DFT results

## LuScTa₂O₈ (space group C2, no. 5)
rSCAN results
calculated VBM–CBM gap: 4.3 eV

## BaAg₂InSn (space group Imm2, no. 44)
HSE06 results
calculated VBM–CBM gap: 0.0 eV

## Bi₃O₂F₅ (space group Pnma, no. 62)
HSE06 results
calculated VBM–CBM gap: 4.6 eV

## silver antimony selenide (space group R3̄m, no. 166)
HSE06 results
calculated VBM–CBM gap: 0.2 eV
expt.: AgSbSe2 (Fm-3m): band gap = 0.58 eV (298 K)

## Fr2GaF5 (space group P4/mmm)
HSE06 results
calculated VBM–CBM gap: 7.2 eV

## CaRh₃InGe (space group P6̄m2, no. 187)
r2SCAN results
calculated VBM–CBM gap: 0.0 eV

## MgZnCo₄S₈ (space group F4̄3m, no. 216)
evGW@r2SCAN results
calculated VBM–CBM gap: 1.7 eV

## MgBeSi₂P₄ (space group I4̄, no. 82)
HSE06 results
calculated VBM–CBM gap: 2.0 eV

## Mn₂CrO₄ (space group P1̄, no. 2)
r2SCAN+U results
calculated VBM–CBM gap: 1.0 eV

## CuMnAsO6 (space group P-31c)
HSE06 results
calculated VBM–CBM gap: 0.9 eV

## CrNi₁₂Zn₃ (space group P4/mmm, no. 123)
r2SCAN results
calculated VBM–CBM gap: 0.0 eV

## CaB₂S₃O₁₃ (space group P2₁/m, no. 11)
HSE06 results
calculated VBM–CBM gap: 8.6 eV

## Ag₂SeS (space group Cm, no. 8)
HSE06 results
calculated VBM–CBM gap: 0.0 eV

## MnRhSi (space group Pnma)
r2SCAN results
calculated VBM–CBM gap: 0.0 eV

## Cu₆Hf₂TaAs₆ (space group P3̄1m, no. 162)
PBEsol results
calculated VBM–CBM gap: 0.0 eV

## barium oxide (space group P6₃/mmc, no. 194), at 6 GPa
PBEsol results
calculated VBM–CBM gap: 2.0 eV
expt.: BaO (Fm-3m) at ambient pressure: band gap = 4.2 eV (single crystal)

## YPtGe (space group Imm2, no. 44)
r2SCAN results
calculated VBM–CBM gap: 0.0 eV

## Sc₃ZnAl (space group Cmcm, no. 63)
r2SCAN results
calculated VBM–CBM gap: 0.0 eV

## CoCuAl₄ (space group C2/m, no. 12)
HSE06 results
calculated VBM–CBM gap: 0.0 eV

## SiC (space group Imm2)
AM05 results
calculated VBM–CBM gap: 0.5 eV
expt.: SiC (hexagonal, P63mc): band gap = 3.0 eV (293 K)

## In₂Al₂PSb₃ (space group R3m, no. 160)
sX-LDA results
calculated VBM–CBM gap: 0.0 eV

## Cs3Au2Br (space group P4/mmm)
HSE12 results
calculated VBM–CBM gap: 2.1 eV

## Os₂HfSn (space group Fm3̄m, no. 225)
HSE06 results
calculated VBM–CBM gap: 1.1 eV

## lanthanum lutetium oxide (space group R3̄, no. 148)
WC results
calculated VBM–CBM gap: 3.7 eV
expt.: LaLuO3 (Pnma): optical gap = 5.6 eV (at an unstated temperature, on a single crystal)

## CaSi7N10 (space group Pc)
r2SCAN results
calculated VBM–CBM gap: 4.3 eV

## Ru₄Ir₄Co (110) surface (space group I4/mmm, no. 139), 11.3 Å film
HSE06 results
calculated VBM–CBM gap: 0.0 eV

## Sc₂AuIn (space group P4/mmm, no. 123)
r2SCAN results
calculated VBM–CBM gap: 0.0 eV

## Se2S (space group C2)
HSE06+D3(BJ) results
calculated VBM–CBM gap: 2.1 eV

## AcAlTeO₆ (space group P3̄1c, no. 163)
HSE06 results
calculated VBM–CBM gap: 5.3 eV

## Rb3PaU2As6 (space group C2/m)
r2SCAN+rVV10 results
calculated VBM–CBM gap: 0.9 eV

## BeCdGe₂As₄ (space group I4̄, no. 82)
evGW0 results
calculated VBM–CBM gap: 1.2 eV

## Sc₄CuZnAl₂ (space group R3̄m, no. 166)
r2SCAN results
calculated VBM–CBM gap: 0.0 eV